compound	space group	system	method	remark	result	expt.
BeO	P4₂/mnm, #136	-	HSE06	-	theoretical largest energy gap near the Fermi level 9.098 eV; theoretical highest occupied to lowest unoccupied eigenvalue gap 9.098 eV	BeO (P63mc): band gap 10.4 eV
Y3CuO6	P-1	Lu substituting for Y (6-fold site), 1 in 9	HSE06	-	theoretical largest energy gap near the Fermi level 2.851 eV; theoretical highest occupied to lowest unoccupied eigenvalue gap 2.262 eV	-
Bi₂O₂Se	I4/mmm, #139	-	SCAN0	-	theoretical largest energy gap near the Fermi level 1.896 eV; theoretical highest occupied to lowest unoccupied eigenvalue gap 1.896 eV	-
HgGeSb₂	I4̄2d, #122	silicon on the germanium site, 1/10 substitution	HSE06	doubtful	theoretical largest energy gap near the Fermi level 0.231 eV; theoretical highest occupied to lowest unoccupied eigenvalue gap 0.231 eV	-
Ga6Al9As2P10Sb3	C2	close pair	HSE06	-	theoretical largest energy gap near the Fermi level 1.474 eV; theoretical highest occupied to lowest unoccupied eigenvalue gap 1.474 eV	-
CsRbK₂Cl₄	P2/m, #10	-	HSE06	-	theoretical largest energy gap near the Fermi level 6.253 eV; theoretical highest occupied to lowest unoccupied eigenvalue gap 6.253 eV	-
Sn₃TeSe₈	-	phosphorus on the selenium site (next to 3 Sn) in a sheet, 1/24 substitution	PBEsol	-	theoretical largest energy gap near the Fermi level 0.422 eV; theoretical highest occupied to lowest unoccupied eigenvalue gap 0.000 eV	-
Mg₃Zn₅O₈	R3m, #160	yttrium on the magnesium site (site 3 of 3), 1/9 substitution	HSE06	-	theoretical largest energy gap near the Fermi level 2.053 eV; theoretical highest occupied to lowest unoccupied eigenvalue gap 0.000 eV	-
La₃NOS₂	C2/m, #12	-	DD-RSH-CAM	-	theoretical largest energy gap near the Fermi level 3.369 eV; theoretical highest occupied to lowest unoccupied eigenvalue gap 3.369 eV	-
Co₂B₂O₅	P1̄, #2	-	PBEsol	doubtful	theoretical largest energy gap near the Fermi level 0.327 eV	-
WMoS₂Se₂	P6̄m2, #187	-	HSE06+D3	-	theoretical largest energy gap near the Fermi level 0.800 eV; theoretical highest occupied to lowest unoccupied eigenvalue gap 0.800 eV	WMoS2Se2 (alloy, P63/mmc): optical gap 1.74 eV (nanostructure, UV-Vis absorbance)
ScZn₂BiO₆	R3, #146	gold on the zinc site (site 2 of 2), 1/8 substitution	r2SCAN+D3(BJ)	-	theoretical largest energy gap near the Fermi level 0.699 eV; theoretical highest occupied to lowest unoccupied eigenvalue gap 0.000 eV	-
beta-Y₂Si₂O₇	-	tellurium on the silicon site, 1/6 substitution	HSE06	-	theoretical largest energy gap near the Fermi level 4.768 eV; theoretical highest occupied to lowest unoccupied eigenvalue gap 4.768 eV	-
Mg₃Cd₂HgS₆	Cm, #8	-	sX-LDA	-	theoretical largest energy gap near the Fermi level 2.142 eV; theoretical highest occupied to lowest unoccupied eigenvalue gap 2.142 eV	-